[HSE06@PBE] zinc-blende indium phosphide [No. 216], +1% equibiaxial strain in (111): calculated direct band gap = 1.171 eV [measured: unstrained InP (F-43m): band gap = 1.29 eV (298 K)]
[AM05] zinc-blende GaP [F-43m], -0.8% biaxial strain in the (001) plane: calculated direct band gap = 1.925 eV [measured: unstrained GaP (F-43m): smallest direct gap = 2.74 eV (gap at the Γ point)]
[HSE03] B1 lithium chloride, pressure: 2 GPa: calculated direct band gap = 8.014 eV [measured: LiCl (NaCl structure, Fm-3m) at ambient pressure: band gap = 9.4 eV]
[HSE06 hybrid DFT] Al2InNAs2 [No. 119], +1% equibiaxial strain in (001): calculated direct band gap = 0.477 eV
[HSE06@PBE] Ag3YBr6 [Fm-3m]: calculated direct band gap = 2.079 eV
[DFT (PBEsol)] rock-salt sodium chloride [No. 225], pressure: 8 GPa: calculated direct band gap = 5.871 eV [measured: NaCl (rock-salt, Fm-3m) at ambient pressure: band gap = 8.5 eV (approximate)]
[rev-vdW-DF2] SnPbSSe [No. 38]: calculated direct band gap = 0.673 eV
[HSE06 hybrid DFT] BaCaTi2O6 [Pm]: calculated direct band gap = 3.752 eV
[HSE06 hybrid DFT] Na2Se [Fm-3m], on the lattice of Na2S: calculated direct band gap = 3.427 eV
[TPSS] MgBe2N2 [P-3m1]: calculated direct band gap = 4.958 eV
[PBE+D3(BJ)] tetragonal lanthanum oxychloride, (100) surface plane, 8.3 Å thick film: calculated direct band gap = 4.481 eV
[r2SCAN meta-GGA] c-boron nitride, -2% strain applied along the [110] axis: calculated direct band gap = 9.197 eV [measured: BN (hexagonal layered, P63/mmc): smallest direct gap = 6.36 eV (film, 300 K, photocurrent excitation spectroscopy)]
[DFT (PBE)] PdK2C2 [No. 164], under uniaxial strain of +1.5% in the [0001] direction, other dimensions fixed: calculated direct band gap = 1.440 eV [measured: unstrained PdK2C2 (P-3m1): smallest direct gap = 2.55 eV (powder, diffuse reflectance)]
[vdW-DF-cx] orthorhombic germanium selenide, sheet, number of layers: 2: calculated direct band gap = 0.973 eV [measured: GeSe (Pnma): smallest direct gap = 1.52 eV (nanostructure, 4 layers, diffuse reflectance)]
[PBE+D3(BJ)] AgBr (silver bromide) [No. 225], lattice fixed to that of AgCl: calculated direct band gap = 3.343 eV [measured: unstrained AgBr (phase not stated): smallest direct gap = 4.44 eV (4.2 K, exciton peak plus binding energy, optical absorption)]
[DFT (PBEsol)] InAlP2 [P-4m2], -1.6% uniaxial strain along [110]: calculated direct band gap = 1.612 eV [measured: Al0.5In0.5P (alloy, F-43m): smallest direct gap = 2.61 eV (film, 6e+17 carriers per cm³, p-type cladding layer in laser structure, photoreflectance)]
[DFT-LDA] W3MoS8 [No. 44], -2% equibiaxial strain in (010): calculated direct band gap = 1.403 eV [measured: Mo0.25W0.75S2 (alloy, P63/mmc): optical gap = 1.9 eV (1 layer, reflectance contrast at room temperature)]
[HSE06@PBE] rock-salt BaSe [Fm-3m], -1% biaxial strain in the (001) plane: calculated direct band gap = 2.899 eV [measured: unstrained BaSe (NaCl structure, Fm-3m): smallest direct gap = 3.66 eV (2 K, at X)]
[LAK] zinc-blende aluminum nitride: calculated direct band gap = 5.272 eV [measured: AlN (F-43m): smallest direct gap = 5.93 eV (film, spectroscopic ellipsometry)]
[HSE06 hybrid DFT] Bi2Se3, sheet, two layers, parallel, Se over Se: calculated direct band gap = 1.277 eV
[DFT-LDA] MoTe2 (molybdenum ditelluride), sheet, parallel-stacked bilayer with Te in the hollow position: calculated direct band gap = 1.104 eV
[HSE06@PBE] AgSrTeF [No. 129], lattice fixed to that of BaAgTeF: calculated direct band gap = 2.014 eV
[DFT (PBEsol)] tetragonal lead titanate: calculated direct band gap = 2.184 eV
[DFT (PBE)] Nb2Na2O3Se3 [No. 146]: calculated direct band gap = 0.784 eV
[DFT (PBEsol)] Zn2MgO3 [No. 139]: calculated direct band gap = 2.721 eV [measured: Zn2MgO3 (alloy, P63mc): band gap = 3.99 eV (film, optical transmission)]
[HSE06@PBE] AlGa3P4 [No. 115]: calculated direct band gap = 2.280 eV
[HSE06@PBE] LiBaB3S6 [Cc]: calculated direct band gap = 4.023 eV
[HSE06@PBE] cubic strontium fluoride: calculated direct band gap = 9.107 eV
[r2SCAN+rVV10] InScN2 [No. 160]: calculated direct band gap = 1.656 eV
[GW (G0W0@PBE)] chalcopyrite magnesium silicon nitride: calculated direct band gap = 5.080 eV [measured: MgSiN2 (Pna21): smallest direct gap = 6.35 eV (film, optical transmittance)]
[DFT (PBE)] Cs2TiF6 (cesium hexafluorotitanate) [No. 164]: calculated direct band gap = 5.002 eV
[HSE06@PBE] ZnMgO2 [No. 156], +1% equibiaxial strain in (0001): calculated direct band gap = 3.584 eV [measured: ZnMgO2 (alloy, P63mc): band gap = 4.5 eV (film)]